Simulation summary

[r²SCAN] L12 LaPb₃: energy above hull = 0.0 meV/atom, cohesive energy = 3.65 eV/atom, states at Fermi level = 0.74 per eV per atom, unenhanced Sommerfeld coefficient = 6.96 mJ/(mol K²), density = 10.43 g/cm³, formation energy with spin-orbit coupling = -0.587 eV/atom [lab value: formation enthalpy = -0.5941 eV/atom (300 K, direct isoperibol calorimetry)]
[r²SCAN] tetragonal Sc₂MnGeC (#123): energy above hull = 0.0 meV/atom, cohesive energy = 5.23 eV/atom, states at Fermi level = 0.15 per eV per atom, unenhanced Sommerfeld coefficient = 1.80 mJ/(mol K²), density = 4.76 g/cm³